Task: estimate the r²SCAN result for a random alloy of Sc0.5Hf0.5N [Fm-3m].
Answer: formation energy -2.11 eV/atom

Task: estimate the r²SCAN result for rhombohedral Mg$_2$HfCo$_9$ [R$\bar{3}$m].
Answer: formation energy -0.03 eV/atom

Q: What does r2SCAN-L give for C40 VSi2 [P6422]?
A: The formation energy is -0.35 eV/atom.
When VSi2 (P6422) is measured, the formation enthalpy is -112.4 kJ/mol (powder, high-temperature calorimetry).

Q: What does r²SCAN give for trigonal Y$_3$GeS$_2$ [P$\bar{3}$m1]?
A: The formation energy is -1.88 eV/atom.

Q: What does r2SCAN+U give for monoclinic Ba$_3$FeMo$_2$O$_{12}$ [C2/c]?
A: The formation energy is -2.33 eV/atom.

Task: estimate the r²SCAN result for Ti3MoGa2 [P4/mmm].
Answer: formation energy -0.43 eV/atom

Task: estimate the LDA result for trigonal AgAlSe$_2$ [P3m1] (remark: doubtful: it includes the strain energy of another functional's geometry).
Answer: formation energy -0.50 eV/atom

Q: What does r2SCAN+U give for rhombohedral Na$_3$Co$_3$MnO$_8$ [R$\bar{3}$m]?
A: The formation energy is -1.63 eV/atom.